DFT results

hexagonal strontia (SrO) (space group #194), on the lattice of BaO | HSE | computed bandgap energy 3.40 eV [observed: unstrained SrO (Fm-3m): band gap = 5.8 eV]
Sr(VO)2(PO4)2 (space group Fdd2) | r2SCAN+U and HSE06 | position of the strongest infrared absorption band 810 1/cm | IIR of the strongest band 2178 km/mol | total integrated IR intensity 14919 km/mol | highest polar longitudinal optical phonon frequency 1145 1/cm
orthorhombic Sc4Sb3P (space group #65) | r²SCAN | elastic modulus c11 135 GPa | elastic modulus c12 29.4 GPa | elastic modulus c13 66.8 GPa | elastic modulus c22 171 GPa | elastic modulus c23 30.2 GPa | elastic modulus c33 131 GPa
tetragonal Cu2Hg2Zn (space group #139) | r²SCAN | mass density 12.28 g cm⁻³ | energy relative to the most stable decomposition products 139 meV/atom | D(EF) 0.24 per eV per atom
CdZnO2 (space group Pna21) | r²SCAN | K/G 4.73 | vl 5.09 km s⁻¹ | transverse sound velocity 2.07 km s⁻¹ | average acoustic velocity 2.34 km s⁻¹ | θD 290 K | amorphous limit of the lattice thermal conductivity 0.89 W/m-K
monoclinic palladium diarsenide (PdAs2) (space group #15), at 600 K | r²SCAN | frequency below which phonons contribute 50% of κL 50 1/cm | frequency below which phonons contribute 90% of κL 136 1/cm
Y2ZrZn6 (space group P6/mmm) | r²SCAN | electronic DOS at the Fermi energy 0.52 per eV per atom
silicon (Si), As_{Si} | HSE | magnetic moment (q = +1) 0 μB
trigonal W2Zr2S7Se (space group #156) | rVV10 | computed bandgap energy 0.00 eV
orthorhombic BiCu3S3 (space group #19) | GGA-PBE | atomic volume 19.8 Å^3/atom [observed: volume = 19.26 Å³/atom (diffraction)]
monoclinic calcium magnesium tungstate (Ca2MgWO6) (space group #14), at 300 K | r²SCAN | phonon frequency below which 50% of the heat is carried for a grain size of 100 nm 83 1/cm | phonon frequency below which 90% of the heat is carried for a grain size of 100 nm 300 1/cm
Cu(IO3)2·2H2O (space group P21/c) | r2SCAN+rVV10 | K/G 1.53 | vl 3.86 km s⁻¹ | transverse sound velocity 2.28 km s⁻¹ | average acoustic velocity 2.53 km s⁻¹ | θD 336 K | amorphous limit of the lattice thermal conductivity 0.93 W/m-K
TiAg5Hg (space group Pmma) | r²SCAN | atomic volume 17.8 Å^3/atom
K2AgInCl6 (space group P21/c) | r2SCAN+rVV10 | avg. Bader vol. (K) 20.9 Å3 | avg. Bader vol. (Ag) 18.9 Å3 | avg. Bader vol. (In) 13.6 Å3 | avg. Bader vol. (Cl) 30.8 Å3
RhGeTe3 (space group R-3) | r2SCAN+rVV10 (remark: without LO-TO splitting) | ω_max(Γ) 286 1/cm
tetragonal MgHg2Zn2Se5(100) surface (space group #119), 4.2 Å film | r²SCAN | surface IP 5.79 eV
VSe (space group P-6m2), on the lattice of TiSe | BEEF-vdW | density of states within about 0.2 eV of the Fermi energy 1.137 states/eV per atom | ⟨vF⟩ 2.446 10⁵ m/s
B2 VRu (space group #221), +2.4% uniaxial strain along [111] | r²SCAN | atomic volume 13.4 Å^3/atom [observed: unstrained VRu (Pm-3m): volume = 13.37 Å³/atom (diffraction)]
monoclinic KCa3GaAl2Ge3O14 (space group #8) | r2SCAN+rVV10 | atomic volume 13.4 Å^3/atom
hexagonal copper monosulfide(10-11) surface, Cu (out of CuS) termination above Cu, 2 S (out of CuS2) and CuS2 and, on the other side, Cu (out of CuS2) termination above S (out of CuS) and CuS | r²SCAN | mean surface energy γ 0.57 J m⁻² | mean surface stress (fxx + fyy)/2 (tension positive) -0.2 N/m
tetragonal Y2Cu2Sb (space group #127) | r²SCAN | average partial charge on yttrium by Bader partitioning 1.60 e | average partial charge on copper by Bader partitioning -1.03 e | average partial charge on antimony by Bader partitioning -1.13 e
Sr6AgGa (space group I4/mmm) | r²SCAN | worst-axis resistivity scaling figure of merit ρ0 × λ 181 ×10⁻¹⁶ Ω m²
monoclinic Hf2TiPd4As4 (space group #6) | r²SCAN | Pd–As nearest-neighbor distance 2.47 Å | Ti–As nearest-neighbor distance 2.53 Å | Hf–As nearest-neighbor distance 2.73 Å
tetragonal Eu2CoAl4Ge2 (space group #139) | r²SCAN | worst-axis resistivity scaling figure of merit ρ0 × λ 196 ×10⁻¹⁶ Ω m²
tetragonal HfNiP2 (space group #129) | r²SCAN | unscreened free-carrier plasma energy ħω_p 4.27 eV | smallest principal Drude plasma energy ħω_p 2.56 eV | lowest plasmon frequency 20.78 eV | localised surface plasmon Q factor (−ε1/ε2) for 633 nm light 0.08 | percentage of solar radiation absorbed by an opaque slab 40 % | daylight transmittance of a 10 nm film 23 %
V5Ge (space group Cmmm) | r2SCAN+rVV10 | atomic volume 13.3 Å^3/atom
beta-Ga2O3 (space group C2/m), vacancy of Ga next to interstitial H | r²SCAN (remark: the host may rearrange around v_Ga–H_i(+1); v_Ga–H_i can rearrange into a lower defect; v_Ga can rearrange into a lower defect) | pairing energy (Va_{Ga}^0 + H_{i}^+ -> (Va_{Ga}-H_{i})^+, positive if bound) 1.72 eV
monoclinic Sn3IrS8 (space group #12), at 300 K | r2SCAN+rVV10 | frequency below which phonons contribute 50% of κL 49 1/cm | frequency below which phonons contribute 90% of κL 108 1/cm
Cu2MnZrS4 (space group I-42m) | HSE | computed bandgap energy 2.35 eV
film of Cu(001) on WSi2(001) | r2SCAN+rVV10 | ideal work of separation 3.46 J m⁻² | metal–substrate work of adhesion Wa (not exceeding 2σ_metal) 3.46 J m⁻² | Young–Dupré contact angle 45 deg | interfacial distance 1.56 Å
triclinic Dy2Cu(SO4)2(TeO3)2 (space group #2) | r2SCAN and HSE06 | position of the strongest infrared absorption band 1188 1/cm | IIR of the strongest band 2362 km/mol | total integrated IR intensity 14537 km/mol | highest polar longitudinal optical phonon frequency 1252 1/cm
orthorhombic K2ZrTeS2 (space group #63) | r2SCAN+rVV10 shifted to the HSE06 gap | index of refraction along a at a wavelength of 589 nm 2.38 | refractive index along the b axis at 589 nm 2.72 | RI at 589 nm (along c) 2.64